Formula & Symmetry & Case & measured & Functional & Remark & Result \\
\hline
Bi2MoO6 & Pca21 & - & - & r2SCAN & - & mean phonon frequency ⟨ω⟩ for Bi atoms 100 cm-1; mean phonon frequency ⟨ω⟩ for Mo atoms 284 cm-1; mean phonon frequency ⟨ω⟩ for O atoms 405 cm-1 \\
CrRh₂Se₄ & C2/m & - & - & r2SCAN & - & maximum local magnetic moment 3.29 μ_B; magnetization 0.00 T; magnitude of the spin polarisation P at the Fermi energy 0.00 %; E(lowest non-FM order) − E(FM) -20 meV per magnetic atom \\
CaPtAs₂ & P2/m & - & - & r2SCAN & - & cell volume per atom 21.8 Å3/atom \\
OsBr6F2 & P21/c & - & - & r²SCAN+rVV10 & - & hull distance 48 meV atom⁻¹; cohesive energy Ec 2.70 eV/atom; mass per unit volume 4.91 g/cc; formation energy with SOC -0.554 eV/atom \\
CaAg2SiF8 & P2/m & - & - & r2SCAN & - & hull distance 81 meV atom⁻¹; cohesive energy Ec 4.46 eV/atom; mass per unit volume 4.27 g/cc \\
La₂O₃ & R-3c & holes & - & r²SCAN + spin-orbit coupling & - & S (900 K, doping 1e+18 cm⁻³) 840 μV K⁻¹; S (900 K, doping 1e+19 cm⁻³) 641 μV K⁻¹; S (900 K, doping 1e+20 cm⁻³) 443 μV K⁻¹; S (900 K, doping 1e+21 cm⁻³) 244 μV K⁻¹ \\
HoTiFe₈Co₃ & Imm2 & (100) slab & - & r2SCAN & - & surface energy per unit area 2.20 J m-2 \\
GaP & - & - & volume = 20.24 Å³/atom (diffraction) & PBEsol & - & cell volume per atom 20.1 Å3/atom \\
Ti(0001) on Ga2O3(100) (β-gallia structure) & - & - & - & r²SCAN+rVV10 & the interface didn't stay intact & interlayer distance at the interface 0.78 Å \\
UCo₂Si₂ & I4/mmm & - & - & r2SCAN & - & mean formation energy of a set of vacancies 2.61 eV \\
a-Mg₀.₈La₀.₂O₁.₁ in contact with gallium nitride & - & - & - & r²SCAN with hybrid band edges & a learned potential made the glass & valence band offset (hole barrier) 1.336 eV \\
AlSbSe₃ & Cmc2₁ & - & - & HSE06+D3 & - & theoretical min. direct gap 2.04 eV; mass per unit volume 4.91 g/cc; energy relative to the most stable decomposition products 59 meV atom⁻¹ \\